| formula | symmetry | case | functional | remark | result | experimental value |
|---|---|---|---|---|---|---|
| Ba2PbF6 | Immm | +0.8% biaxial strain in the (010) plane | r2SCAN+SOC | - | computed energy band gap 4.9 eV | - |
| amorphous Si73Al21La6 oxynitride with 35% N | - | - | HSE06 hybrid DFT | a learned potential made the glass | computed electronic band gap taking tail states into account 4.374 eV | - |
| smithsonite (ZnCO3) | R-3c | Mg on Zn's site, in the growth that favours it most | r2SCAN with HSE06 band edges | - | formation energy ΔEf with the Fermi level at the center of the bandgap -0.09 eV | - |
| Si–Al–O–N glass (20.6 at.% Si, 18.3 at.% Al, 45.8 at.% O and 15.3 at.% N) | - | - | r2SCAN+rVV10 | a learned potential made the glass | specific heat capacity in the harmonic approximation at 500 K 0.986 J g⁻¹ K⁻¹; specific heat capacity in the harmonic approximation at 600 K 1.05 J g⁻¹ K⁻¹ | - |
| Cs2K2TeO5 | P42/mnm | Au interstitial | r2SCAN meta-GGA | - | Au binding energy (one added atom) -2.33 eV; relaxation volume of one Au interstitial 25.5 Å3; ΔM_tot of the cell on adding one Au atom 1 μB | - |
| AgCuZrTe3 | C2/m | - | r2SCAN + SOC | The undoped crystal's own electrons and holes change the coefficient by 10 μV/K or more up to 10¹⁸ per cm³ at 300 K, up to 10¹⁹ at 600 K and up to 10²⁰ at 900 K, and the second set's often at heavier doping and lower temperature too. Those values hang on the gap, and on giving electrons and holes the same relaxation time. r2SCAN usually makes a gap too narrow. HSE06 gives these bands a gap of 0.54 eV | thermoelectric power of the undoped crystal at room temperature with density-of-states scattering 420 uV/K; thermoelectric power of the undoped crystal at 600 K with density-of-states scattering 194 uV/K; thermoelectric power of the undoped crystal at 900 K with density-of-states scattering 113 uV/K | - |
| KCdPu2Br8 | P2/m | - | r2SCAN+rVV10 | - | magnetization 0.31 T; DOS spin polarization at EF 100 % | - |
| CrFeCoSi | F-43m | - | r2SCAN meta-GGA | - | net spin moment 0.8 Bohr magnetons per atom | CrFeCoSi (alloy, Fm-3m): saturation moment per atom = 0.705 μB (saturation magnetization) |
| Tb3Cu4Sn4 | Immm | - | r2SCAN meta-GGA | - | real relative permittivity (n² − k²) at 633 nm 5.5; imaginary part of the relative permittivity at 633 nm 17 | - |
| C5H9Cl5MoNO2 | P21 | - | r2SCAN+rVV10 | - | single-crystal elastic constant C44 5.2 GPa; single-crystal elastic constant C55 7.6 GPa; single-crystal elastic constant C66 10.4 GPa; single-crystal elastic constant C15 -0.2 GPa; single-crystal elastic constant C25 0.9 GPa; single-crystal elastic constant C35 -1.7 GPa | - |
| Ca3Ga3Al2 | Cmcm | - | r2SCAN meta-GGA | - | reflectivity (450 nm) 58 %; reflectivity (550 nm) 57 %; reflectivity (633 nm) 58 %; reflectivity (650 nm) 58 % | - |
| YInN | P3m1 | 4 + 4 superlattice | r2SCAN meta-GGA | - | formation enthalpy -0.6 eV per atom | - |